## PbSn2Te3(100) surface (Immm), 4.5 Å slab
DFT (PBEsol) results
E_vac − E_VBM: 4.4 eV

## a-O71.43Ta28.57, Ge substituting for Ta (Ge_Ta), mean of the individual site values
DFT (r2SCAN) results
remark: the same calculation in HSE06 failed its lab check; a learned potential made the glass
charge-state transition level (0/-) referenced to the VBM: 0.45 eV
charge-state transition level (-/2-) referenced to the VBM: 3.81 eV
charge-state transition level (2-/3-) referenced to the VBM: 2.53 eV
charge-state transition level (-/3-) referenced to the VBM: 3.17 eV

## cubic scandium sesquioxide (Ia-3), Si substituting for Sc adjacent to the H interstitial (Si_Sc–H_i)
hybrid DFT (HSE06) results
Eb ((Si_Sc-H_i) (q = +2) formed from Si_Sc (q = +1) + H_i (q = +1), > 0 is attractive): 0.16 eV
Eb ((Si_Sc-H_i) (q = 0) formed from Si_Sc (q = +1) + H_i (q = -1), > 0 is attractive): 0.30 eV
Eb ((Si_Sc-H_i) (q = -2) formed from Si_Sc (q = -1) + H_i (q = -1), > 0 is attractive): -0.44 eV

## Ba2VO(PO4)2 (C2/c)
r²SCAN+U results
elastic constant C46: -1.7 GPa

## L10 PdAg
DFT (r2SCAN) results
net magnetization: 0.0 μB/atom

## vanadium(III) oxyfluoride (Pmn21)
r²SCAN+U results
Curie point temperature: 185 K
mean-field ordering temperature: 270 K
Weiss temperature: 269 K
spin-wave bandwidth: 123 meV
spin-wave stiffness constant D: 111 meV Å²
micromagnetic exchange stiffness: 2.7 pJ/m
expt.: VOF (rutile, P42/mnm): Curie-Weiss temperature -10 K

## Al2B6N5P3 (P3m1), uniaxial strain ε = -1% along [1-100]
GFN1-xTB (tight binding) results
atomic volume: 10 Å^3/atom

## CaSnS2 (P21/m), electron transport
r²SCAN with spin–orbit coupling results
remark: The undoped crystal's own electrons and holes change the coefficient by 10 μV/K or more up to 10¹⁸ per cm³ at 900 K, and the second set's often at heavier doping and lower temperature too. Those values hang on the gap, and on giving electrons and holes the same relaxation time. r2SCAN usually makes a gap too narrow. HSE06 gives these bands a gap of 0.81 eV
Seebeck coefficient α for a doping density of 1e+18/cm³ at 300 K: -314 μV K⁻¹
Seebeck coefficient α for a doping density of 1e+19/cm³ at 300 K: -140 μV K⁻¹
Seebeck coefficient α for a doping density of 1e+20/cm³ at 300 K: -46 μV K⁻¹

## Li2In2SiSe6 (Cc), based on the r²SCAN-rVV10 crystal structure
LAK results
calculated minimum direct band gap: 2.27 eV
expt.: band gap 2.54 eV (powder)

## YAgO2 (P63/mmc)
DFT-LDA results
ΔEf: -2.6 eV per atom

## Fe4Co2SnSi (P-4m2)
DFT (r2SCAN) results
DOS at EF: 0.64 per eV per atom

## YRh2Ge2 (P4/nmm)
DFT (r2SCAN) results
average Bader volume of Y: 15.4 Å^3
average Bader volume of Rh: 20.0 Å^3
average Bader volume of Ge: 16.1 Å^3

## Pd14AuGe (Amm2)
DFT (r2SCAN) results
atomic volume: 15 Å^3/atom

## Ni2RhP (Cmcm)
DFT (r2SCAN) results
Vzz(Ni): -3.11 ×10²¹ V/m²
η of the EFG at Ni: 0.57
Ni quadrupolar coupling constant CQ (absolute value): 12.2 MHz
position of the highest-frequency peak in the nickel NQR spectrum: 6.40 MHz
Vzz(Rh): -5.08 ×10²¹ V/m²
η of the EFG at Rh: 0.53

## CsDyCdSe3 (Cmcm), at 600 K
r²SCAN+rVV10 results
phonon frequency at 50% of cumulative κ_lat (grain size 100 nm): 40 cm⁻¹
phonon frequency at 90% of cumulative κ_lat (grain size 100 nm): 122 cm⁻¹

## neodymium tetraboride (P4/mbm)
DFT (r2SCAN) results
CIE L*: 65
a* value: 7
CIELAB yellow-blue coordinate b*: 1
chroma C*: 7

## arsenic(III) oxychloride (C2)
r²SCAN+rVV10 results
VB1–VB2 splitting: 0.64 eV

## Hg3Te2S (Cmc21), electron transport
r²SCAN with spin–orbit coupling results
remark: The undoped crystal's own electrons and holes change the coefficient by 10 μV/K or more up to 10¹⁸ per cm³ at 300 K, up to 10¹⁹ at 600 K and up to 10¹⁹ at 900 K, and the second set's often at heavier doping and lower temperature too. Those values hang on the gap, and on giving electrons and holes the same relaxation time. r2SCAN usually makes a gap too narrow
maximum PF/τ at 300 K: 0.90 ×10¹⁰ W/(m K² s)
maximum PF/τ at 600 K: 2.4 ×10¹⁰ W/(m K² s)
maximum PF/τ at 900 K: 4.5 ×10¹⁰ W/(m K² s)

## Cs2Fe2P3O8F7 (Aea2)
r²SCAN+U results
n(Cs 5p) per atom summed over filled states: 6.0
band center ε_5p − E_VBM of occupied Cs states: -5.90 eV
n(Fe 3d) per atom summed over filled states: 5.5
band center ε_3d − E_VBM of occupied Fe states: -5.64 eV
n(P 3p) per atom summed over filled states: 1.0
band center ε_3p − E_VBM of occupied P states: -5.33 eV

## Ti3CoBe8 (R3m)
DFT (r2SCAN) results
magnetisation μ0M: 0.28 T
spin polarization at the Fermi level: -45 %

## FeCuSb6 (C2/m)
DFT (r2SCAN) results
ωp: 2.33 eV
rms Fermi velocity ⟨v_F²⟩^(1/2): 3.91 ×10⁵ m/s
electrical resistivity times electron MFP: 38.4 ×10⁻¹⁶ Ω m²
minimum plasma frequency: 2.15 eV
largest principal plasma frequency: 2.49 eV
figure of merit ρλ along the optimal transport axis: 33.1 ×10⁻¹⁶ Ω m²

## BiFeO4 (I41md)
DFT (r2SCAN) results
largest altermagnetic splitting between spin-up and spin-down bands: 0.80 eV
average altermagnetic spin splitting: 0.161 eV
energy by which the lowest altermagnetic ordering is favored over its best non-AM competitor: 26.6 meV per magnetic atom

## HfTi3Ga2 (Pmc21)
DFT (PBEsol) results
atomic volume: 17 Å^3/atom

## Rb2BiF7 (C2/c)
r²SCAN shifted to the HSE06 gap results
n∞: 1.55
clamped-ion dielectric permittivity ε(∞): 2.39
589 nm refractive index: 1.56
static electronic birefringence: 0.040
birefringence value (Δn) at λ = 589 nm: 0.041
Vd: 38